{"compound": "h-boron nitride", "system": "biaxial ε_∥ = +0.75%, (0001) plane", "method": "rev-vdW-DF2", "calculated min. direct gap [eV]": 3.464, "observed": "BN (hexagonal (layered), P63/mmc): smallest direct gap = 6.42 eV (film, 300 K, photocurrent excitation spectroscopy)"}
{"compound": "zincblende aluminum arsenide", "space_group": "No. 216", "method": "HSE06@PBE", "calculated min. direct gap [eV]": 2.807, "observed": "smallest direct gap = 3.0 eV (approximate)"}